Simulation summary

Task: estimate the r²SCAN result for MgPd2Sb (Fm-3m).
Answer: electron–phonon coupling constant λ 0.80, Σλ_ν/λ for the three lowest phonon branches (ν = 1–3) 69 %, superconducting Tc 2.6 K, Tc (anisotropic) 2.9 K, superconducting transition temperature from the McMillan formula 2.8 K and Allen–Dynes Tc 3.0 K
Experimentally, it has an electron–phonon coupling constant of 0.56 (full Heusler (MnCu2Al type), ceramic, by McMillan's formula, heat capacity with inverted McMillan formula).

Q: What does PBEsol give for Ga₂AuV (P4/mmm, tetragonal)?
A: The formation energy per atom is -0.1 eV/atom.

Task: estimate the r2SCAN+rVV10 result for Y₆SbAs₃Se₂ (C2/m, monoclinic).
Answer: 4d-projected electron count per Y site in the occupied bands 2.0, 5s-projected electron count per Sb site in the occupied bands 1.5, mean energy of the filled antimony 5s states measured from the Fermi level -9.78 eV, 5p-projected electron count per Sb site in the occupied bands 3.9, mean energy of the filled antimony 5p states measured from the Fermi level -2.78 eV and 4s-projected electron count per As site in the occupied bands 1.5

Task: estimate the r²SCAN result for the (112̄0) RhAuS₂ surface (R3̄m, rhombohedral) (RhAuS2 termination above RhAuS2, from the bulk band edges).
Answer: surface IP 5.8 eV

Q: What does r2SCAN + SOC give for conduction-band electrons in S (P3₂21, trigonal)?
A: The thermopower S with 1e+18 carriers/cm³ at 300 K is -578 μV K⁻¹, the thermopower S with 1e+19 carriers/cm³ at 300 K is -381 μV K⁻¹, the thermopower S with 1e+20 carriers/cm³ at 300 K is -194 μV K⁻¹ and the thermopower S with 1e+21 carriers/cm³ at 300 K is -51 μV K⁻¹.

Task: estimate the r2SCAN + SOC result for conduction-band electrons in CuBaSb (P6₃/mmc, hexagonal) (remark: The undoped crystal's own electrons and holes change the coefficient by 10 μV/K or more up to 10²⁰ per cm³ at 300 K, up to 10²⁰ at 600 K and up to 10²¹ at 900 K, and the second set's often at heavier doping and lower temperature too. Those values, of which some even have their sign reversed, hang on the overlap, and on giving electrons and holes the same relaxation time. r2SCAN can close a real gap. HSE06 gives these bands no gap).
Answer: thermopower S with 1e+18 carriers/cm³ at 300 K -16 μV K⁻¹, thermopower S with 1e+19 carriers/cm³ at 300 K -19 μV K⁻¹, thermopower S with 1e+20 carriers/cm³ at 300 K -38 μV K⁻¹ and thermopower S with 1e+21 carriers/cm³ at 300 K -44 μV K⁻¹

Q: What does HSE06 + SOC give for holes in Sb₂TeS₂ (R3m, rhombohedral)?
A: The thermopower S with 1e+18 carriers/cm³ at 600 K is 650 μV K⁻¹, the thermopower S with 1e+19 carriers/cm³ at 600 K is 460 μV K⁻¹, the thermopower S with 1e+20 carriers/cm³ at 600 K is 269 μV K⁻¹ and the thermopower S with 1e+21 carriers/cm³ at 600 K is 107 μV K⁻¹.

Q: What does r²SCAN give for Pt₄EuB (P6/mmm, hexagonal)?
A: The bulk resistivity times mean free path along the axis where the product is largest is 18.0 ×10⁻¹⁶ Ω m² and the current spin polarization is -30 %.